DFT results

As4 Hf1 Ni2 Pd2 Ti2 in Pm, #6 by r²SCAN -> mean atomic volume 16.2 Å3/atom
Rb6ThF12 in R-3 by r²SCAN -> mean atomic volume 23.2 Å3/atom
In4GaP5 in I-4, -4.5% uniaxial strain along [100] by GGA-PBEsol -> mean atomic volume 23.9 Å3/atom
MnAl2TiO6 in R3, +1% biaxial strain in the (0001) plane by r²SCAN (remark: not the ground state) -> mean atomic volume 9.6 Å3/atom
Cl4 Pb1 in I-42m, #121 by SCAN+rVV10 -> mean atomic volume 29.5 Å3/atom [measured: Cl4 Pb1 (C2/c): volume = 30.40 Å³/atom (150 K, diffraction)]
As1 C1 V2 in P63/mmc, #194 by revTPSS -> mean atomic volume 11.6 Å3/atom
Ni3Rh2Te8 in C2/m by r²SCAN -> mean atomic volume 22.4 Å3/atom
Pb3O4 in Pbam, +1% uniaxial strain along [100] by r2SCAN+rVV10 -> mean atomic volume 16.6 Å3/atom [measured: unstrained Pb3O4 (P42/mbc): volume = 18.20 Å³/atom (293 K, diffraction)]
TlFe2Se2 in Cmcm by r²SCAN -> mean atomic volume 21.8 Å3/atom
ZrPdSn in F-43m, -1% biaxial strain in the (111) plane by PET-MAD-S 1.6 (machine-learned potential) -> mean atomic volume 21.1 Å3/atom [measured: unstrained ZrPdSn (F-43m): volume = 21.05 Å³/atom (diffraction)]
Bi1 Li1 Mg1 Pt1 in F-43m, #216 by rev-vdW-DF2 -> mean atomic volume 18.6 Å3/atom
ordered Mg0.5Zn0.5O in I41/amd, #141, -1.6% [001] uniaxial strain by WC -> mean atomic volume 9.6 Å3/atom
C2 In1 Si1 Zr4 in P-6m2, #187 by r²SCAN -> mean atomic volume 17.3 Å3/atom
Ag2 Al1 H6 Na1 in Fm-3m, #225 by MS-B86bl -> mean atomic volume 11.0 Å3/atom
Br1 Cl2 Rb1 in R-3m, #166 by r2SCAN+rVV10 -> mean atomic volume 29.2 Å3/atom
Ag2 Pb2 Y1 in I4/mmm, #139 by GGA-PBEsol -> mean atomic volume 24.4 Å3/atom
Pb3 Y1 in Pm-3m, #221 by r²SCAN -> mean atomic volume 28.7 Å3/atom [measured: volume = 28.05 Å³/atom (diffraction)]
Ce1 Dy1 S3 in Pnma, #62 by r²SCAN -> mean atomic volume 22.9 Å3/atom [measured: volume = 22.15 Å³/atom (diffraction)]
Mn3O4F2 in P1 by r2SCAN+U -> mean atomic volume 10.5 Å3/atom
TiReS2Te2 in P3m1 by HSE06+D3(BJ) -> mean atomic volume 20.7 Å3/atom
Cr2S3Se in P3m1 by vdW-DF2 -> mean atomic volume 19.0 Å3/atom
As2 Cd1 in P21/c, #14 by r2SCAN+rVV10 -> mean atomic volume 27.0 Å3/atom
BaAg2Se2 in C2/m by r2SCAN+rVV10 -> mean atomic volume 26.1 Å3/atom
CuGe2P3 in Imm2 by r2SCAN+rVV10 -> mean atomic volume 18.9 Å3/atom